Simulation summary

1. LaAg2In2 (Fmmm): PET-OMAD-S (machine-learned potential) (remark: doubtful: it relaxed to a cell whose proportions differ from the given one's by over 8%) V/N 24 Å3/atom
2. K2SrCr2O8 (R-3m): r²SCAN V/N 15 Å3/atom
3. BaRhSi (P213): PBEsol V/N 24 Å3/atom
4. TiSn3S4Te4 (C2), biaxially strained by -0.75% in the (100) plane: PBEsol V/N 27 Å3/atom
5. IrSiTe (P21/c), nonmagnetic calculation: r2SCAN+rVV10 V/N 19 Å3/atom
6. MgMn2AsO4 (C2/c): r2SCAN+U V/N 12 Å3/atom
7. Ti2Pd2SnGe (Pm): r²SCAN V/N 18 Å3/atom
8. Ni2ScS4 (C2/m): r²SCAN V/N 17 Å3/atom
9. RuPtAgAl3 (Amm2): BEEF-vdW V/N 15 Å3/atom
10. LiGd3SiS7 (P63): r²SCAN V/N 20 Å3/atom
11. Cs3AuO (P63/mmc): r2SCAN+rVV10 V/N 36 Å3/atom; vs observed: volume = 37.49 Å³/atom (diffraction)
12. Pd2VTe6 (C2/m): r2SCAN+rVV10 V/N 25 Å3/atom
13. Sr4Hf3TiO12 (P-1): r²SCAN V/N 13 Å3/atom
14. PtNi2Ga (I-4m2): PBEsol V/N 12 Å3/atom
15. Y3Ni4Zn2 (Amm2): r²SCAN V/N 17 Å3/atom
16. BaScF (I4/mmm): r²SCAN V/N 30 Å3/atom
17. BeAlAsTe (P3m1): r²SCAN V/N 23 Å3/atom
18. TiSiC2 (P3m1): OFR2 V/N 12 Å3/atom
19. AgCd2AlTe4 (I-42m), at 1.5 GPa: HSE06 V/N 32 Å3/atom
20. 2H-LiNbS2 (P63/mmc): r²SCAN V/N 16 Å3/atom; vs observed: volume = 15.49 Å³/atom (diffraction)
21. BaIn2ThCl8 (Pmmm): r2SCAN+rVV10 V/N 30 Å3/atom
22. AgHSe (Cc): r²SCAN (remark: doubtful: it relaxed to a cell whose proportions differ from the given one's by over 8%) V/N 20 Å3/atom
23. LaMg3Ag2 (P6/mmm): r²SCAN V/N 23 Å3/atom
24. La2Rh5Zn12 (R-3m): r²SCAN V/N 16 Å3/atom
25. K2PdF3Br (Amm2): SevenNet-l3i5 (machine-learned potential) V/N 22 Å3/atom
26. BaCaAg2As2 (C2/m): PET-MAD-S 1.6 (machine-learned potential) V/N 25 Å3/atom
27. Nb4GaB (P4/mcc): r²SCAN V/N 15 Å3/atom
28. MnGeO4 (I41md): r2SCAN+U V/N 9 Å3/atom
29. MnGa2SbO8 (Cmmm), at 15 GPa: r²SCAN V/N 10 Å3/atom
30. K2CN2 (C2/m): PBEsol+D3(BJ) V/N 17 Å3/atom
31. NaFeAuI5 (C2/c): r2SCAN+U+rVV10 V/N 39 Å3/atom
32. CClP (I4mm): MACE-MPA-0+D3(BJ) (machine-learned potential) V/N 35 Å3/atom